Calculated properties

Ca₃CoC₄ (space group C2/m, No. 12), -0.5% biaxial strain in the (100) plane / DFT-r2SCAN / lowest optical phonon at the zone centre (negative if imaginary): 87.24 cm⁻¹
Y₆IrO₁₂(10-11) surface (space group R-3, No. 148), O-terminated, with O and Y beneath, from the bulk band edges / DFT-r2SCAN / surface ionization energy: 6.03 eV
SrCuSeF(102) surface (space group P4/nmm, No. 129), CuF-terminated, with SrSe beneath / DFT-r2SCAN / filled surface states above valence top: 0.30 eV / tensile surface stress averaged over directions: 0.8 N/m
C₆H₂₂F₄N₂Sn (space group P-1, No. 2) / mBEEF / electron effective mass: 0.85 electron masses
Y₂Mo₂O₇ (space group Fd-3m, No. 227), +2% biaxial strain in the (001) plane / DFT-PBEsol / volume: 12.4 Å³ per atom; vs measured: unstrained Y2Mo2O7 (Fd-3m): volume 12.17 Å³/atom (diffraction)
SrCaMgCl₆ (space group P-31c, No. 163) / r²SCAN+rVV10 / field gradient Vzz (Cl): -5.01 ×10²¹ V/m² / field gradient's asymmetry (Cl): 0.78 / quadrupole coupling size (Cl): 9.90 MHz / highest NQR line (Cl): 5.42 MHz
Mg₂Mn₂SiGe (space group Imma, No. 74) / DFT-r2SCAN (remark: not the ground state) / magnetic moment: 1.11 μB per atom
Cs₂RbMo₃F₁₂ (space group R-3m, No. 166) / r²SCAN+U / calculated least direct gap: 3.60 eV